Calculated properties

- BiBr6InTl2 (R3, no. 146): HSE06 hybrid DFT calculated smallest direct band-gap energy E_g,dir 2.67 eV, calculated band gap in the presence of spin-orbit coupling 1.53 eV, calculated minimum direct band gap with spin-orbit coupling 1.56 eV
- C6FeN6Sn2 (P-3, no. 147), nanosheet, 1 layer thick: TM (remark: doubtful) m_h* (harmonic average over directions) 2.898 mₑ
- Cd2CuO8P2 (P-1, no. 2), calculated at 300 K: r2SCAN meta-GGA third-order force as a percentage of the second-order force for classical thermal displacements 14, percent of heat-carrying phonon scattering due to four-phonon processes 16, tunnelling contribution as a percentage of thermal conductivity 6
- BaNiO3 (P63mc): DFT (PBEsol) (remark: without LO-TO splitting) top zone-centre optical mode 641 cm-1
- a-In22.6Mg9.7Si8.1O59.7: r²SCAN+rVV10 (remark: a learned potential made the glass) high-frequency dielectric constant 3.66, relative permittivity ε_r (static) 11.9
- Ag3PSe4(010)/SrF2(111) interface: r²SCAN+rVV10 ideal work of separation 0.34 J/m^2, minimum distance across the interface d_min 2.57 Å, interface dipole barrier 0.44 eV
- Zr5W (C2/m): DFT (PBEsol) (remark: without LO-TO splitting) top zone-centre optical mode 198 cm-1
- C10H12N4OS (P-1, no. 2): r²SCAN+rVV10 shifted to the HSE06 gap direct-transition absorption onset at α = 1 × 10⁴ cm⁻¹ 4.56 eV, calculated absorption onset relative to the band gap 0.23 eV, direct-transition absorption onset at α = 10 × 10⁴ cm⁻¹ 4.77 eV, direct-transition absorption coefficient α(589 nm) 0.00 per μm, photovoltaic efficiency limit of a 0.5 μm film from direct optical transitions 0.0 %
- BaCu2S3SeSi (P1, no. 1): r2SCAN meta-GGA (remark: signs depend on the cell's orientation) linear electro-optic coefficient r32 2.65 pm/V, linear electro-optic coefficient r22 -2.11 pm/V, linear electro-optic coefficient r53 1.68 pm/V, linear electro-optic coefficient r43 1.63 pm/V, linear electro-optic coefficient r31 1.47 pm/V, linear electro-optic coefficient r61 -1.32 pm/V
- K2O2Pt (Immm, no. 71), temperature: 300, mass of: Pt, mass: 106.4: Boltzmann equation in r²SCAN+rVV10, with Pt's mass set to 106.4 share of κ_lat due to interband phonon tunnelling at room temperature (r2SCAN, Boltzmann equation, mass substitution on one element) 1.07 %, four-phonon contribution to the total scattering rate of heat-carrying phonons at room temperature with one element's mass modified (BTE, r2SCAN) 12.6 %, phonon MFP at 50% κ_L accumulation at room temperature from the r2SCAN BTE with the atomic mass of one element modified 25.5 nm, r2SCAN phonon thermal conductivity in the a direction at room temperature from Boltzmann transport theory with one element's mass artificially altered 31.74 W/m-K, b-axis lattice thermal conductivity at room temperature (BTE, r2SCAN) with the atomic mass of one element changed 6.12 W/m-K, lattice thermal conductivity along the c axis at room temperature (BTE, r2SCAN, one element's mass modified) 4.46 W/m-K
- C10H12N2 (P21/c, no. 14), at 1 gigapascals: rVV10 average electron effective mass 1.32 mₑ
- barium zinc fluoride (Cmc21, no. 36): rVV10, Reuss's bound, as under hydrostatic pressure bulk modulus B_0 56 GPa
- AgPN2 (I-42d), at 600 K: r2SCAN meta-GGA lattice thermal conductivity (κ_l) along [100] 7.2 W/m-K, lattice thermal conductivity along the b axis 7.2 W/m-K, c-axis lattice thermal conductivity 7.0 W/m-K
- Li4Pd2Sn (P1, no. 1): r²SCAN+rVV10 ρ 5.53 g/cm³, ΔE vs. competing phases 33 meV per atom, cohesive energy (E_coh) 3.13 eV per atom, electronic density of states at the Fermi level N(E_F) 0.23 per eV per atom
- CsFeO8S2 (P-3, no. 147): r²SCAN+U minimum S–O interatomic distance 1.45 Å, minimum Fe–O interatomic distance 2.00 Å, minimum Cs–O interatomic distance 3.11 Å
- NaO6SbTl2 (R3, no. 146): r2SCAN meta-GGA electric field gradient (EFG) V_zz at sodium nuclei 0.36 ×10²¹ V/m², quadrupole asymmetry parameter for sodium 0.00, magnitude of the Na quadrupole coupling constant 0.906 MHz, highest zero-field quadrupole resonance frequency of the Na nuclei 0.453 MHz, electric field gradient (EFG) V_zz at antimony nuclei 0.76 ×10²¹ V/m², quadrupole asymmetry parameter for antimony 0.00
- Hf3Mg2Zr2 (Cmmm, no. 65): r2SCAN meta-GGA real part of the relative permittivity at 633 nm -8.9, imaginary part of the relative permittivity at 633 nm 22
- CuSScSe2Sr (Cmcm, no. 63), La dopant on a Sr site, at the allowed chemical potentials that minimize its formation energy: r²SCAN with HSE06 band edges (remark: further charges may be stable) charge-state +1 formation energy (E_F at the VB maximum) -0.72 eV, charge-state 0 formation energy (E_F at the VB maximum) 0.87 eV
- B4Co5Sc2 (Fmmm, no. 69): r2SCAN meta-GGA ε_2 at 3 eV excluding the intraband (Drude) term 11, ε_2 at 5 eV excluding the intraband (Drude) term 8.6
- Br3KTi (P1, no. 1): r²SCAN+U+rVV10 magnetic moment 0.00 μB/atom
- Rh3Y (R-3m, no. 166), (0001) slab: r2SCAN meta-GGA work function 2.95 eV
- MnCu2 (Pnma), on the lattice of MnPt2: PBEsol+DMFT calculated electronic band gap 0.00 eV
- As3CaFe4 (Pnma, no. 62): r2SCAN meta-GGA cell volume per atom 16.6 A^3/atom; vs experimental value: volume 16.15 Å³/atom (293 K, diffraction)
- Au4PdZn3 (I4/mmm, no. 139): r2SCAN meta-GGA mean atoms-in-molecules (AIM) basin volume for Pd 16.3 Å^3, mean atoms-in-molecules (AIM) basin volume for Au 18.9 Å^3, mean atoms-in-molecules (AIM) basin volume for Zn 11.4 Å^3